Calculated properties

## Ta2TiWCo8 in No. 115, at 4 GPa
DFT-PBEsol results
volume: 11.7 Å³/atom

## Rb3SrCe2S6 in No. 12
r2SCAN+rVV10 results
volume: 29.3 Å³/atom

## Mg2IrO4 in No. 65
DFT-r2SCAN results
volume: 11.1 Å³/atom

## Ag4SnSb in No. 123, +1.5% biaxial strain in the (110) plane
DFT-PBEsol results
volume: 19.8 Å³/atom

## AlTe in R-3m
PET-OMat-S+D3(BJ) (machine-learned potential) results
volume: 30.5 Å³/atom

## Li2PbGeS4 in No. 121
DFT-HSE06 results
volume: 20.8 Å³/atom

## Al3PAs2 in No. 119
DFT-HSE06 results
volume: 22.0 Å³/atom

## Na2LiGdI6 in C2
r2SCAN+rVV10 results
volume: 36.3 Å³/atom

## MgAu2F8 in No. 14
DFT-r2SCAN results
volume: 13.9 Å³/atom
expt.: volume = 14.02 Å³/atom (diffraction)

## TiSn3SSe7 in P3m1, at 4 GPa
DFT (LDA) results
volume: 21.3 Å³/atom

## PbZn3Ni36O40 in No. 2
DFT-HSE06 results
volume: 9.3 Å³/atom

## BaMgSbF in No. 129
DFT-r2SCAN results
volume: 26.1 Å³/atom

## CaSc2Se4 in No. 10
r2SCAN+rVV10 results
volume: 25.1 Å³/atom

## Hf2Zr2CuZnGa2 in No. 166, 2 + 2 superlattice
SevenNet-0 (machine-learned potential) results
volume: 18.1 Å³/atom

## Fr3TlAs2 in Ibam
r2SCAN+rVV10 results
volume: 42.5 Å³/atom

## Cu4Zn2Sn2Se7S in P1
PET-MAD-S 1.6 (machine-learned potential) results
volume: 22.8 Å³/atom

## KSrRhH6 in F-43m, +1% biaxial strain in the (110) plane
r2SCAN+D3(BJ)-ATM results
volume: 12.8 Å³/atom

## Zr3Cu3C in No. 227
DFT-r2SCAN results
volume: 15.2 Å³/atom

## K4Ge(P2S6)2 in No. 15
PBE+D3 results
volume: 25.0 Å³/atom
expt.: volume = 25.91 Å³/atom (293 K, diffraction)

## LaCrOSe2 in Pnma
DFT-r2SCAN results
volume: 19.5 Å³/atom

## Na4PtIn in P63/mmc
DFT-r2SCAN results
volume: 28.7 Å³/atom

## Rb2CuAuC4 in No. 47, at 0.5 GPa
DFT-r2SCAN results
volume: 25.0 Å³/atom

## Mg4La4Zn3CdIn4 in No. 215
GAM results
volume: 25.9 Å³/atom

## Ba2Sr3(BO3)3Cl in C2221
DFT-r2SCAN results
volume: 15.6 Å³/atom